Simulation summary

RbMnF4·H2O in C2/c, No. 15; r²SCAN+U and HSE06; electronic permittivity 2.20; ionic permittivity 3.75; refractive index 1.48; birefringence 0.045; reflectance below the gap 0.038; electronic polarisability 7.79 Å³ per formula unit
3R-silver aluminium oxide, ε_biax = -1.6% in the (0001) plane; HSE06; calculated band gap 2.80 eV [measured: unstrained AgAlO2 (3-layer polytype, R-3m): band gap 3.2 eV (powder, diffuse reflectance)]
HfZrCu6 in Pmm2; r²SCAN; states at the Fermi level 0.54 per eV per atom
CuRuY in Imma, No. 74, ε_biax = -2% in the (001) plane; r²SCAN; lattice constant a 4.980 Å; lattice constant b 5.048 Å; lattice constant c 7.970 Å; density 8.404 g/cm³; mean distance to the nearest neighbour 2.661 Å; shortest distance from Ru to its first shell of neighbours 2.524 Å